First-principles data

compound  space group  system  method  remark  highest zone-center phonon [cm-1]  lab value
V2Ni2Au  P4/mbm  -  SevenNet-l3i5 (machine-learned potential)  without LO-TO splitting  305  -
CdTiSeO6  P-31c  -  GGA-PBEsol  without LO-TO splitting  703  -
HfIr2Ga  I4/mmm  -1.6% biaxial strain in the (001) plane  PET-OMat-S (machine-learned potential)  without LO-TO splitting  200  -
Ce2ZnNiN  P4/mmm  -  r²SCAN  without LO-TO splitting  591  -
InGaAsP  P-4m2  -  r²SCAN  without LO-TO splitting  347  -
LaCoSi  I41md  on the lattice of LaPdSi  GGA-PBEsol  without LO-TO splitting  256  -
Ti2PdN  R-3m  -  PET-OMat-S (machine-learned potential)  without LO-TO splitting  605  -
CsCl-type TlBr  Pm-3m  -  HSE06+D3  without LO-TO splitting  44  zone-centre TO phonon = 43 cm⁻¹ (infrared reflectivity oscillator fit)
CoRh2Pt  I-4m2  with the lattice vectors of RuRh2Pt  GGA-PBEsol  without LO-TO splitting  208  -
SrMg2TeO6  R-3  10 GPa  GGA-PBEsol  without LO-TO splitting  781  -
Al3AsSe3  Cm  -  r2SCAN+rVV10  without LO-TO splitting  436  -
In2S3  R-3c  -2% biaxial strain in the (11-20) plane  MACE-MPA-0 (machine-learned potential)  without LO-TO splitting  325  unstrained In2S3 (tetragonal defect spinel, I41/amd): highest zone-centre phonon = 367 cm⁻¹ (Raman scattering)
PtSi4C4Sn  P3m1  +1.5% isotropic strain within the (11-20) plane  PET-OMat-S (machine-learned potential)  without LO-TO splitting  844  -
Cd3Zn2STe4  Imm2  -  PET-OMAD-S (machine-learned potential)  without LO-TO splitting  244  -
La2ZnVO6  P2_1/c  -  r2SCAN+U  without LO-TO splitting  703  -
C28H30O2S2  P-1  -  PET-OMat-S+D3(BJ) (machine-learned potential)  without LO-TO splitting  3110  -
BaCu2AlS4  I-42m  -  SevenNet-0 (machine-learned potential)  without LO-TO splitting  429  -
HgMoO4  C2/c  +2.4% biaxial strain parallel to (100), zero out-of-plane strain  GGA-PBEsol  without LO-TO splitting  915  -
CuPt-type InAlP2  -  3 GPa  GGA-PBEsol  without LO-TO splitting  437  -
CsCuF3  P4/mbm  -  SevenNet-0 (machine-learned potential)  without LO-TO splitting  499  -
Cs3AuBr2  I4/mmm  -  rev-vdW-DF2  without LO-TO splitting  80  -
Cr3W2  C2/m  -  PET-OMat-S (machine-learned potential)  without LO-TO splitting  300  -
HfCo4Pt  F-43m  -  SevenNet-l3i5 (machine-learned potential)  without LO-TO splitting  365  -
BaHgAsH  P4/nmm  -0.5% biaxial strain in the (001) plane  GGA-PBEsol  without LO-TO splitting  776  -